At the r²SCAN level, tetragonal Fe3Co4Zn (P4/mmm) shows a first-neighbor distance r(Fe–Co) of 2.43 angstrom and a first-neighbor distance r(Co–Zn) of 2.48 angstrom. According to r²SCAN, YWN3 (C2/m) has an E_hull of 75 meV atom⁻¹, a cohesive energy per atom of 6.44 eV per atom, a ρ of 7.25 g cm⁻³ and a ΔH_f (incl. SOC) of -1.137 eV per atom. At the r²SCAN level, orthorhombic monostrontium ruthenate (Cmmm) shows a plasma frequency ω_p of 2.54 eV, an rms electron group velocity at E_F of 3.33 ×10⁵ m/s, a resistivity–mean free path product (ρλ) of 27.1 ×10⁻¹⁶ Ω m², a minimum plasma frequency of 0.85 eV, an ω_p,max of 4.22 eV and a product of resistivity and electron mean free path along the most favourable axis of 10.3 ×10⁻¹⁶ Ω m². In the lab, SrRuO3 (Pnma) shows a plasma energy of 3.41 eV (film, Drude-Lorentz fit to ellipsometry). At the r²SCAN level, orthorhombic CoIn2Sn (Cmcm) shows an orbital-resolved DOS at E_F for Co 3d (eV⁻¹ per Co atom) of 0.54, an orbital-resolved DOS at E_F for In 5s (eV⁻¹ per In atom) of 0.056, an orbital-resolved DOS at E_F for In 5p (eV⁻¹ per In atom) of 0.24, an orbital-resolved DOS at E_F for Sn 5s (eV⁻¹ per Sn atom) of 0.028 and an orbital-resolved DOS at E_F for Sn 5p (eV⁻¹ per Sn atom) of 0.22. According to r2SCAN+rVV10, a-GeAsSe (atomic ratio Ge:As:Se = 25:44:31) (remark: a learned potential made the glass) has a mass density of 4.656 g cm⁻³, a modulus of elasticity of 29.430 GPa, a mean coordination number (MCN) of 2.943, an avg. bond length of 2.453 angstrom and a formation energy E_f of -0.029 eV per atom. According to r²SCAN, a nickel dopant on a cobalt site (site 2 of 2) in tetragonal MnFeCo2 (I-4m2) (10% Ni) has a density of states within about 0.4 eV of the Fermi energy of 0.954 states/eV per atom, a spin polarization P close to the Fermi level of -47.36 %, a net magnetic moment of the simulation cell (spin only) of 45.42 μ_B and a maximum site-projected spin moment of 3.238 μ_B. According to r²SCAN, langasite-type La3Ga5HfO14 (remark: signs depend on the cell's orientation) has a piezoelectric matrix element d11 (strain-charge form) of -2.5 pC/N and a piezoelectric matrix element d14 (strain-charge form) of 3.7 pC/N. At the MACE-MPA-0 (machine-learned potential) level, ScTlS2 (R-3m) shows an arithmetic mean of the Voigt and Reuss shear moduli of 26.57 GPa, a Hill Young's modulus E_H of 66.93 GPa, an elastic stiffness coefficient c11 of 89.08 GPa, an elastic stiffness coefficient c12 of 26.28 GPa, an elastic stiffness coefficient c13 of 26.89 GPa and an elastic stiffness coefficient c33 of 79.94 GPa. At the r2SCAN + spin-orbit coupling level, electron carriers in orthorhombic RbCdZrF7 (Cmcm) shows a Seebeck coefficient at 300 K and a carrier concentration of 1e+18 cm⁻³ of -432 μV/K, a Seebeck coefficient at 300 K and a carrier concentration of 1e+19 cm⁻³ of -239 μV/K and a Seebeck coefficient at 300 K and a carrier concentration of 1e+20 cm⁻³ of -84 μV/K. At the r2SCAN+U level, triclinic Na2FeO3 (P-1) shows a hole mass along an axis tilted 16° from [1−10] of 5.4 m_0, a hole mass along an axis tilted 6° from [110] of 12 m_0 and a hole band mass in a direction inclined at 13° to [001] of 19 m_0. At the r2SCAN+rVV10 level, monoclinic In4Se3S2 (C2/m) shows an absorptive part of the interband relative permittivity at 3 eV of 7.6 and an absorptive part of the interband relative permittivity at 5 eV of 9.6. At the HSE level, M-type lutetium orthotantalate shows a cell parameter a of 6.912 angstrom, a length of lattice vector b of 10.86 angstrom, a lattice parameter c of 5.022 angstrom, a ρ of 9.775 g cm⁻³, a nearest-neighbor distance averaged over all atoms of 1.952 angstrom and a β angle of the conventional unit cell of 130.8 degrees. Measurements on LuTaO4 (phase not stated) find a density of 9.75 g/cm³.